{"compound": "C15H17ClN2O", "space_group": "P-1", "method": "r2SCAN+rVV10 shifted to the HSE06 gap", "long-wavelength refractive index": 1.95, "electronic dielectric constant": 3.79, "refractive index at 589 nm": 2.11, "long-wavelength birefringence": 0.726, "589 nm birefringence": 1.003, "photon energy hν at the 1 per micron onset of direct absorption [eV]": 2.36}
{"compound": "GaHfTa2N2", "space_group": "P63/mmc", "method": "r2SCAN meta-GGA", "volume per atom [Å³/atom]": 13.1}
{"compound": "ZnSnAsP", "space_group": "I212121", "method": "HSE06+SOC", "thermoelectric power of the undoped crystal parallel to the a axis at 600 K [μV/K]": -627, "thermoelectric power of the undoped crystal parallel to the a axis at 900 K [μV/K]": -381, "undoped b-axis Seebeck coefficient at 600 K [μV/K]": -621, "undoped b-axis Seebeck coefficient at 900 K [μV/K]": -375, "Seebeck tensor component Scc at 600 K without doping [μV/K]": -632, "Seebeck tensor component Scc at 900 K without doping [μV/K]": -378}
{"compound": "La3Al4", "space_group": "Cmcm", "method": "r2SCAN meta-GGA", "E_above_hull [meV/atom]": 73, "cohesive energy per atom [eV atom⁻¹]": 4.16, "density [g/cc]": 4.66}
{"compound": "NbMo4PtAl2", "space_group": "Pm", "method": "r2SCAN+SOC", "volume per atom [Å³/atom]": 15.5}
{"compound": "ScInF6", "space_group": "R-3", "system": "conduction-band electrons", "method": "r2SCAN+SOC", "900 K Seebeck coefficient when doped to 1e+18 carriers per cubic centimeter [μV/K]": -630, "900 K Seebeck coefficient when doped to 1e+19 carriers per cubic centimeter [μV/K]": -433, "900 K Seebeck coefficient when doped to 1e+20 carriers per cubic centimeter [μV/K]": -249, "900 K Seebeck coefficient when doped to 1e+21 carriers per cubic centimeter [μV/K]": -129}
{"compound": "TiGeSi", "space_group": "C2/c", "method": "r2SCAN meta-GGA", "density [g/cc]": 5.52, "E_compound − E_competing phases [meV/atom]": 96, "cohesive energy per atom [eV atom⁻¹]": 4.85, "density of states at the Fermi level [per eV per atom]": 0.36}
{"compound": "Bi4HgSeS6", "space_group": "C2/m", "method": "HSE06 hybrid DFT", "calculated energy gap [eV]": 1.49}
{"compound": "Rh4IrPt4", "space_group": "I4/mmm", "method": "r2SCAN meta-GGA", "shear modulus [GPa]": 126, "Young's modulus [GPa]": 331, "negative ratio of transverse to axial strain": 0.31, "density [g/cc]": 17.7, "bulk modulus of elasticity [GPa]": 290, "universal elastic anisotropy (AU)": 0.20}
{"compound": "La5Sn11", "space_group": "Immm", "method": "r2SCAN meta-GGA", "interband contribution to ε2 at 3 eV": 12, "interband contribution to ε2 at 5 eV": 7.8}
{"compound": "CaAuP", "space_group": "P63/mmc", "system": "(10-12) surface, ending in AuP over 2 Ca", "method": "r2SCAN meta-GGA", "surface energy σ [J m⁻²]": 0.79}
{"compound": "film of Fd-3m LaRh2(100) on P63mc ZnO(11-20)", "method": "r2SCAN+rVV10", "remark": "this method failed a lab check: work of separation", "separation work [J m⁻²]": 2.08}
{"compound": "Cs3TlBi2", "space_group": "Ibam", "method": "HSE06 with spin-orbit coupling", "HSE06 direct–fundamental gap difference including SOC [eV]": 0.05, "Eg(HSE06) − Eg(HSE06+SOC) [eV]": 0.51}
{"compound": "CaSc2O4 (calcium scandium oxide)", "space_group": "Cmcm", "system": "point defect Li(Ca), Δμ at the growth limit of lowest defect ΔHf", "method": "r2SCAN with HSE06 band edges", "defect formation enthalpy with the Fermi energy at midgap [eV]": 0.65}
{"compound": "CaZrN2", "space_group": "R-3m", "method": "HSE06+SOC", "thermoelectric power of the undoped crystal parallel to the a axis at 900 K [μV/K]": -207, "Seebeck tensor component Scc at 900 K without doping [μV/K]": -496}
{"compound": "P63/mmc Mo2GaC(0001) on P6/mmm YSi2(10-11)", "method": "r2SCAN+rVV10", "separation work [J m⁻²]": 3.87, "shortest interfacial contact distance [Å]": 2.50, "contact potential difference (CPD) [eV]": 0.65}
{"compound": "La6Co2Zn", "space_group": "Immm", "method": "r2SCAN meta-GGA", "magnetization [T]": 0.019, "DOS spin polarization at EF [%]": -16}
{"compound": "ZrIrGa", "space_group": "Pnma", "method": "r2SCAN meta-GGA", "volume-normalized absorption cross section of a small nanosphere in water (400–700 nm) [μm²/μm³]": 13, "volume-normalized absorption cross section of a small nanosphere in water (700–1350 nm) [μm²/μm³]": 5.1}
{"compound": "K2SnAs2S6", "space_group": "P-3", "method": "r2SCAN+rVV10", "Vzz at the K nucleus [×10²¹ V/m²]": -0.30, "η of the EFG at K": 0.00, "magnitude of CQ(K) [MHz]": 0.443, "highest K NQR frequency [MHz]": 0.222, "Vzz at the Sn nucleus [×10²¹ V/m²]": -1.20, "η of the EFG at Sn": 0.00}
{"compound": "orthorhombic SiSe2", "space_group": "Ibam", "method": "optB88-vdW", "formation energy from the elements [eV atom⁻¹]": -0.37, "experimental value": "formation enthalpy = -180 kJ/mol (298 K, thermochemical tables)"}
{"compound": "Be2CdSe3", "space_group": "Cc", "method": "r2SCAN meta-GGA", "electron band mass [m_e]": 0.22}
{"compound": "MgNiSi3", "space_group": "I4mm", "system": "point defect V(Si)⁰ (5-fold site), 25-site supercell", "method": "HSE06 hybrid DFT", "near-Fermi-level density of states (DOS, window half-width ≈ 0.4 eV) [states/eV per atom]": 0.300}
{"compound": "Tm2O2S", "space_group": "P-3m1", "system": "holes", "method": "r2SCAN+SOC", "maximum S²σ/τ at 300 K for abs(S) ≥ 100 μV/K [×10¹⁰ W/(m K² s)]": 11}
{"compound": "YSc2P3", "space_group": "I4/mmm", "method": "DFT (PBEsol)", "remark": "without LO-TO splitting", "top zone-centre optical mode [cm-1]": 328}